monoclinic SbTeI (antimony telluride iodide) [No. 12], T/K = 600; r2SCAN+rVV10; lattice thermal conductivity (a): 0.25 W/(m K); lattice thermal conductivity (b): 1.1 W/(m K); lattice thermal conductivity (c): 0.30 W/(m K)
orthorhombic Ca₃P₄ [No. 43], T/K = 300; r2SCAN meta-GGA; lattice thermal conductivity: 3.5 W/(m K); isotopically pure lattice thermal conductivity: 3.5 W/(m K); lattice thermal conductivity in 100 nm grains: 2.5 W/(m K); lattice thermal diffusivity: 2.1 mm²/s; isochoric heat capacity: 1.68 MJ/(m³ K); heat capacity weighted anharmonic linewidth percent of frequency: 1.6
tetragonal Ba₄Ga₂Te₂S₅ [No. 127], T/K = 300; r2SCAN+rVV10; lattice thermal conductivity: 1.9 W/(m K); isotopically pure lattice thermal conductivity: 1.9 W/(m K); lattice thermal conductivity in 100 nm grains: 1.3 W/(m K); lattice thermal diffusivity: 1.4 mm²/s; isochoric heat capacity: 1.39 MJ/(m³ K); heat capacity weighted anharmonic linewidth percent of frequency: 1.9
rhombohedral Mn₂InTaO₆ [No. 146], T/K = 300; r2SCAN+U; lattice thermal conductivity (a): 5.3 W/(m K); lattice thermal conductivity (b): 5.3 W/(m K); lattice thermal conductivity (c): 5.4 W/(m K)
orthorhombic AlTaO₄ (aluminum orthotantalate) [No. 30], T/K = 300; r2SCAN meta-GGA; lattice thermal conductivity: 7.8 W/(m K); isotopically pure lattice thermal conductivity: 7.8 W/(m K); lattice thermal conductivity in 100 nm grains: 5.0 W/(m K); lattice thermal diffusivity: 2.7 mm²/s; isochoric heat capacity: 2.88 MJ/(m³ K); heat capacity weighted anharmonic linewidth percent of frequency: 2.0 [observed: AlTaO4 (C2/m): thermal conductivity = 3.9 W/(m K) (polycrystal, 94.5% dense, 298 K, laser flash with DSC heat capacity)]
tetragonal CuCoAlSe₄ [No. 91], T/K = 600; r2SCAN meta-GGA (remark: metallic, and in good metals electrons carry most of the heat; the lattice part leaves out scattering by electrons, so may be too high); lattice thermal conductivity (a): 3.6 W/(m K); lattice thermal conductivity (b): 3.6 W/(m K); lattice thermal conductivity (c): 3.9 W/(m K)
tetragonal Na₂SrV₄O₁₂ [No. 125], T/K = 300; r2SCAN meta-GGA; lattice thermal conductivity: 1.7 W/(m K); isotopically pure lattice thermal conductivity: 1.7 W/(m K); lattice thermal conductivity in 100 nm grains: 1.5 W/(m K); lattice thermal diffusivity: 0.79 mm²/s; isochoric heat capacity: 2.12 MJ/(m³ K)
Ca3TeO6 [P21/c], at 600 K; r2SCAN meta-GGA; lattice thermal conductivity (a): 1.8 W/(m K); lattice thermal conductivity (b): 2.0 W/(m K); lattice thermal conductivity (c): 1.9 W/(m K)